The first electron affinity of iridium is 151 kJ/mol.

Platinum's first electron affinity is 205 kJ/mol.

Chlorine has a first electron affinity of 349 kJ/mol.

What is the first electron affinity of helium? It is zero or negative, since the atom doesn't bind an extra electron.

Dysprosium's first electron affinity is 1.5 kJ/mol.

Strontium's first electron affinity is 5.0 kJ/mol.

The first electron affinity of bromine is 325 kJ/mol.

Tin has a first electron affinity of 107 kJ/mol.

What is the first electron affinity of magnesium? It is zero or negative, since the atom doesn't bind an extra electron.

The first electron affinity of scandium is 17 kJ/mol.